Crystal & Space group & Case & Functional & Remark & Result & observed \\
\hline
Tl2NaRhF6 & Fm-3m & - & DFT-LDA & doubtful & directionally averaged hole effective mass (harmonic mean) 7.576 m0 & - \\
BaCa$_2$ & Fd$\bar{3}$m & - & r²SCAN & - & theoretical E$_g$ 0.00 eV & - \\
half-Heusler LuPdSb & F-43m & - & GGA-PBEsol & - & mass density 10.04 g/cm^3; mean NN distance 2.787 Å; a 6.436 Å; ⟨d$_{NN}$⟩ (Pd site, 8-fold coordination) 2.787 Å & a = 6.452 Å (polycrystal, powder X-ray diffraction) \\
Li$_2$Ti$_4$N$_5$ & P$\bar{3}$m1 & - & isotropic Eliashberg theory in PBEsol & - & superconducting T$_c$ within the isotropic approximation to Eliashberg theory 11.8 K & - \\
BiHgOS & C2/m & - & r2SCAN+D4 & - & formation energy from the elements -0.74 eV per atom & - \\
KNbO$_2$ & P$\bar{6}$m2 & - & HSE & - & theoretical E$_g$^dir 2.30 eV & - \\
Si$_3$GeC$_2$ & Cc & +1.2% equibiaxial strain in (001) & GGA-PBEsol & - & elastic strain energy 4.269 meV atom⁻¹; average in-plane stress (σ$_{xx}$ + σ$_{yy}$)/2 (tensile > 0) 4.588 GPa & - \\
calcium chlorite & C2/m & - & r2SCAN+rVV10 & - & frequency of the lowest Γ-point optical mode 53 cm^-1; maximum phonon frequency ω$_{max}$ at Γ (with NAC) 893 cm^-1 & - \\
ScCu2Al & Fm-3m & - & GGA-PBEsol & - & mass density 5.729 g/cm^3; mean NN distance 2.656 Å; a 6.133 Å; ⟨d$_{NN}$⟩ (Cu site, 8-fold coordination) 2.656 Å & a = 6.199 Å \\
V$_3$Tc$_2$F$_{15}$ & Cc & - & r2SCAN+U & - & highest magnetic moment on any atom 2.07 μ_B; volume magnetization μ$_{0M}$ 0.09 T; energy advantage of parallel spin alignment over the best alternative arrangement -76.8 meV per magnetic atom & - \\
Ti2RuH2 & I4/mmm & - & r²SCAN & - & formation energy from the elements -0.60 eV per atom & - \\
BiSiTe3 & R-3 & - & r2SCAN+rVV10 & - & volume 33.6 A^3/atom & - \\
TbNiPtGe & P2$_1$/c & spin-restricted & GGA-PBE & - & modulus of elasticity in shear 47 GPa; Young modulus 126 GPa & - \\
HfSnO$_4$ & Cmmm & - & HSE & - & theoretical minimum direct band gap 3.836 eV & - \\
GeSiC$_2$ & P$\bar{4}$m2 & -2% equibiaxial strain in (100) & PET-OMat-S+D3(BJ) (machine-learned potential) & - & volume 10.7 A^3/atom & - \\
Th3Cd2C & Cmmm & - & r²SCAN & - & spin polarization of the current (negative for minority spin) 0.0 %; smallest unscreened plasma frequency for any polarisation direction 2.93 eV; largest plasma energy ħω_p along any direction 4.25 eV; bulk resistivity times mean free path, ρ$_{0λ}$ 18.8 10⁻¹⁶ Ω m²; best-axis resistivity scaling figure of merit ρ$_0$ × λ 13.8 10⁻¹⁶ Ω m²; ρ$_{0λ}$ along the worst transport axis 25.9 10⁻¹⁶ Ω m² & - \\
Sr2ScRuO6 & C2/m & - & r²SCAN & - & net magnetization 0.00 μB/atom & - \\
Zr$_2$Rh & C2/m & - & r²SCAN & - & net magnetization 0.00 μB/atom & - \\
Bi$_2$ClF$_5$ & Cm & - & optB86b-vdW & - & volume 16.7 A^3/atom & - \\
Ba$_3$Mg$_2$(CO$_3$)$_4$(C$_2$O$_4$) & P$\bar{1}$ & - & r²SCAN & - & theoretical E$_g$ 3.41 eV & - \\
CaCSe$_3$ & R$\bar{3}$c & - & GGA-PBEsol & doubtful & average high-frequency dielectric constant 6.183; static refractive index n(0) averaged over directions 2.487 & - \\
LaRhTe & Pnma & - & GGA-PBE & - & formation energy from the elements -1.13 eV per atom & - \\
cubic strontium fluoride & - & - & r²SCAN & - & volume 16.1 A^3/atom & volume = 16.26 Å³/atom (diffraction) \\
In2SCl3 & R-3m & - & r2SCAN+rVV10 & - & hole effective mass in the heaviest direction 4.11 m0; energy separation between the highest and second-highest valence bands at the VBM k-point 2.26 eV; closest approach in energy of the next band to the lowest conduction band in the vicinity of the CBM 0.40 eV; minimum splitting between the top two valence bands near the VBM 2.08 eV; mean in-plane effective mass of holes m$_h$* 1.62 m0 & - \\